Simulation summary

With HSE06 hybrid DFT, we obtain for the vacancy-vacancy pair (Vac_Cu–Vac_Cu) in Cu2O [Pn-3m] a magnetic moment (q = 0) of 2 Bohr magnetons and a magnetic moment (q = -2) of 0 Bohr magnetons. With r2SCAN+rVV10, we obtain for PtTeS [C2/m] an average volume per atom of 22 A^3/atom. With DFT-LDA, we obtain for CoPdNi4 [Cmmm] (+2.25% isotropic strain within the (001) plane) a net spin moment of 0.8 μB/atom. With r2SCAN+D3(BJ), we obtain for a two-dimensional (2D) nanosheet of Nb2CSe2 [R-3m] (3 monolayers) a mean nearest-neighbour distance of 2.392 Å, a geometric thickness (center to center of the outermost atoms) of 23.97 Å and a mean layer spacing of 9.041 Å. Calculations on Cs2CaHg2Se4 [C2/m] with r2SCAN+rVV10 yield an electron effective mass for density of states calculations of 0.26 mₑ, a N_c at room temperature of 3.4e+18 per cm³, a CB1–CB2 separation of 0.34 eV, a hole effective mass of 1.1 mₑ, a valence-band density-of-states effective mass of 2.4 mₑ and an effective density of states in the valence band at room temperature of 9.5e+19 per cm³. Calculations on MnICl [P21/c] with r2SCAN+U+rVV10 shifted to the HSE06 gap yield a RI at 589 nm (almost normal to the bc plane) of 2.02, a b-axis refractive index at 589 nm of 2.05 and a refractive index at 589 nm at 7° to the c axis of 2.07. Calculations on HfGeO4 [I-4m2] with AM05 yield an average volume per atom of 12 A^3/atom. Experiment gives HfGeO4 (I41/a) a volume of 10.34 Å³/atom (diffraction). Calculations on Sc2TiRuAl2 [I4mm] with r2SCAN meta-GGA yield a density ρ of 4.710 g/cc, a mean nearest-neighbour distance of 2.763 Å, a lattice parameter along the a axis of 4.584 Å, a cell parameter along the c axis of 19.65 Å, a Sc–neighbour distance averaged over the 14 closest atoms of 3.011 Å and a Ti–neighbour distance averaged over the 14 closest atoms of 2.993 Å. Calculations on ScAu2Ge [Cmcm] with r2SCAN meta-GGA yield a resistivity–mean free path product along the worst axis of 29.7 ×10⁻¹⁶ Ω m². With r2SCAN+rVV10, we obtain for Hg2SiTe4 [I-42m] a NN Si–Te separation of 2.52 Å and a NN Hg–Te separation of 2.83 Å. Calculations on GaAl4As5 [I-4] with HSE06 hybrid DFT yield a calculated E_g of 2.1 eV. With HSE06 hybrid DFT, we obtain for Ge2As2O7 [P-1] a calculated smallest direct band-gap energy E_g,dir of 5.28 eV and a calculated SOC-corrected band gap of 5.25 eV. Calculations on SrPdGe [P21/c] with r2SCAN meta-GGA yield a stiffness coefficient c46 of -1.2 GPa. With r2SCAN+rVV10, we obtain for Pm-3m HfRu(110) on I41/amd Mo2N(101) a d_min (film–substrate) of 2.32 Å and a Φ(HfRu) − Φ(Mo2N) of 0.91 eV. With PET-MAD-S 1.6 (machine-learned potential), we obtain for Y2SnGe [C2/m] ((2,2) superlattice) a G_VRH of 42.07 GPa, a polycrystalline Young's modulus (Hill) of 104.0 GPa, a Poisson's ratio ν_H in the Hill approximation of 0.236, an aggregate compressional wave velocity V_P of 4.482 km/s, a polycrystalline shear wave velocity of 2.635 km/s and an elastic-constant Debye temperature T_D of 296.2 K. Calculations on SrInAlF6 [P312] with DFT (PBEsol) (remark: without LO-TO splitting) yield a highest optical phonon frequency at Γ of 548 cm^-1. With rVV10, we obtain for 2H-TaS2 [P63/mmc] (+1.5% uniaxial strain along [11-20]) a softest optical mode frequency at q = 0 (negative if unstable) of 24.51 cm^-1. Calculations on BaMg6In6 [Immm] with r2SCAN meta-GGA yield a D(E_F) of 0.31 per eV per atom. Calculations on Si3CCl8 [P-1] with r2SCAN+rVV10 yield an electric field gradient V_zz at C of -0.28 ×10²¹ V/m² and a C quadrupolar asymmetry parameter η_Q of 0.37. With r2SCAN meta-GGA, we obtain for ThCu5In [Pnma] an average volume per atom of 16 A^3/atom. With HSE06 hybrid DFT, we obtain for Mn8O21 [P-1] a calculated E_g of 1.5 eV. Calculations on AlTe [P-3m1] with r2SCAN+rVV10 yield a calculated smallest direct band-gap energy E_g,dir of 1.93 eV and a calculated SOC-corrected band gap of 1.06 eV. With r2SCAN meta-GGA, we obtain for Cs4NaCd3F12 [Im-3m] a calculated E_g of 0.0 eV. With r2SCAN meta-GGA, we obtain for NbNiB2 [Pnma] a calculated E_g of 0.0 eV. With r2SCAN+rVV10, we obtain for MnPt3Te8 [R-3m] a Mn 3d projected DOS at the Fermi level (states/eV per Mn atom) of 0.25, a Pt 5d projected DOS at the Fermi level (states/eV per Pt atom) of 0.13, a Te 5s projected DOS at the Fermi level (states/eV per Te atom) of 0.007 and a Te 5p projected DOS at the Fermi level (states/eV per Te atom) of 0.29. With r2SCAN meta-GGA, we obtain for YZrCo2 [P4/mmm] a net spin moment of 0.0 μB/atom. Calculations on crystalline HfTiN2 in contact with amorphous Al2O3 with r2SCAN meta-GGA (remark: a learned potential made the glass) yield a work function of the separated electrode of 2.488 eV and a W_sep (unrelaxed) of 1.774 J/m2. With r2SCAN+U, we obtain for BaMn2FeSi2O9 [C2] a magnetic moment at the Fe site of -3.85 Bohr magnetons. With r2SCAN meta-GGA, we obtain for SnHgZn2S4 [I-42m] (remark: doubtful) an electron band mass of 0.65 mₑ. With r2SCAN meta-GGA, we obtain for minium (Pb3O4) a highest phonon frequency ω_max of 561 cm^-1, an average phonon frequency of 250 cm^-1, a Debye temp. (from avg. phonon frequency) of 479 K, a widest phononic band gap of 10 cm^-1, a ZPE of 46.5 meV/atom and a heat capacity per unit mass at constant volume and 298 K of 0.218 kJ/(kg K). With r2SCAN+rVV10, we obtain for Cs3KPo2 [P-4m2] an energy offset between the first and second valence bands of 0.03 eV. With r2SCAN shifted to the HSE06 gap, we obtain for Pb2MgNpO8 [Cmmm] a long-wavelength refractive index of 2.16, an ε_∞ of 4.64, an optical constant n at 589 nm of 2.23, a long-wavelength birefringence of 0.166, a birefringence Δn at 589 nm of 0.171 and a constringence of 20.